First-principles data

formula; symmetry; case; theory; mean atomic volume [Å3/atom]; experiment
AgBa2GaO4; P4/mmm; -; r²SCAN; 16.4; -
FeLaPO; P4/nmm, no. 129; -; r²SCAN; 17.2; -
W2ZrMn2I14; P1, no. 1; -; r²SCAN; 38.2; -
Pb3Tl2Rh6Na2; P3m1, no. 156; -; r²SCAN; 19.4; -
AlInP2; P-4m2, no. 115; -3.6% axial strain in the [100] direction; r²SCAN; 22.6; -
TaSnS2; P63/mmc, no. 194; -; GGA-PBEsol; 20.4; volume = 20.49 Å³/atom (diffraction)
TaP (tantalum monophosphide); I41md, no. 109; -; BLYP; 16.6; -
AlNiMg2; C2/m, no. 12; -; r²SCAN; 17.0; -